Simulation summary

tetragonal C2Y by r²SCAN → zero-point lattice expansion ΔV/V 0.73 % of volume, 300 K volume 14.11 Å^3/atom, density ρ at room temperature 4.43 g/cm^3, static bulk modulus B0 114 GPa, bulk modulus at 0 K 110 GPa, bulk modulus at room temperature 108 GPa [experiment: volume 13.95 Å³/atom (diffraction), density 4.58 g/cm³ (X-ray density)]